First-principles data

According to r²SCAN0, chalcopyrite AlCuS2 (geometry optimized with r2SCAN) has a theoretical least direct gap of 4.07 eV. When AlCuS2 (I-42d) is measured, the band gap is 3.5 eV (chalcopyrite, direct).
At the HSE06 level, AuCeCsTe3 [Cmcm] shows a theoretical least direct gap of 1.20 eV, a theoretical band gap with spin-orbit coupling of 0.80 eV and a theoretical least direct gap with spin-orbit coupling of 1.04 eV.
At the HSE06 level, ordered Cd0.75Zn0.25O [Cmmm] shows a theoretical least direct gap of 0.92 eV, a theoretical band gap with spin-orbit coupling of 0.91 eV and a theoretical least direct gap with spin-orbit coupling of 0.91 eV. Experimentally, Cd0.75Zn0.25O (alloy, Fm-3m) has an optical gap of 2.8 eV.
According to HSE06, LaScAs2O8 [P-3m1] has a theoretical least direct gap of 5.70 eV and a theoretical band gap with spin-orbit coupling of 5.66 eV.